First-principles data

We ran r2SCAN+U on Y2NiB4O10 (P21/c) (at 600 K) and found that its 50% thermal conductivity accumulation frequency at 100 nm grain size is 106 1/cm and its 90% thermal conductivity accumulation frequency at 100 nm grain size is 579 1/cm.

We ran r²SCAN on TlBa2Cu2CmO7 (Pmm2) and found that its calculated Eg (with SOC) is 0.00 eV.

We ran HSE06 with spin–orbit coupling on n-type conduction in Al4CdAs4S (R3m) and found that its thermoelectric power (TEP) at room temperature with doping of 1e+18 per cubic centimetre is -472 μV K⁻¹, its thermoelectric power (TEP) at room temperature with doping of 1e+19 per cubic centimetre is -277 μV K⁻¹, its thermoelectric power (TEP) at room temperature with doping of 1e+20 per cubic centimetre is -112 μV K⁻¹ and its thermoelectric power (TEP) at room temperature with doping of 1e+21 per cubic centimetre is -24 μV K⁻¹.

We ran GGA-PBEsol on MgSr5O6 (C2/m) ((100)-plane biaxial strain: +3%, cell clamped out of plane) and found that its lowest optical-branch frequency at the BZ center (negative for an imaginary mode) is -133.0 1/cm, its mean high-frequency relative permittivity is 3.888 and its mean long-wavelength refractive index is 1.972.

We ran r²SCAN on delta-InNi(221) surface (spin-unpolarized) and found that its E_vac − EF is 4.45 eV.

We ran r2SCAN with HSE06 band edges on F on S's site in BiAl2S4 (P4/nnc) and found that its number of unpaired spins in charge state +1 is 0.00, its number of unpaired spins in charge state 0 is 1 and its number of unpaired spins in charge state -1 is 0.00.

We ran r²SCAN on PtFeV6 (Amm2) and found that its V–Fe nearest-neighbor distance is 2.51 Å, its dNN(V–V) is 2.52 Å and its V–Pt nearest-neighbor distance is 2.60 Å.

When H in an interstitial position in In2Sr3P4 (Pnnm) (in the growth environment that most promotes this defect) is calculated with r2SCAN+rVV10 with HSE06 band edges, the ΔEf(q = +1) with the Fermi energy at the VBM is 0.37 eV and the ΔEf(q = -1) with the Fermi energy at the VBM is 2.44 eV.

Experimentally, Pb3O4 (P42/mbc) at ambient pressure has a volume of 18.20 Å³/atom (293 K, diffraction). When trilead tetraoxide (Pb3O4) (Pbam) (at 9 GPa) is calculated with SevenNet-l3i5 (machine-learned potential), the V/N is 15.3 A^3/atom.

We ran r2SCAN with spin–orbit coupling on ZnAgCaCl5 (C2/c) and found that its electronic band gap at the r2SCAN+SOC level is 3.76 eV.

Experiment gives BiSb3Te6 (alloy, R-3m) a band gap of 0.17 eV (FTIR absorption edge). We ran HSE06 on BiSb3Te6 (R3m) and found that its calculated bandgap energy is 0.54 eV.

When AgPd6Ba2Sb (C2/m) is calculated with r²SCAN, the (ρλ)_max (worst transport axis) is 50.3 ×10⁻¹⁶ Ω m².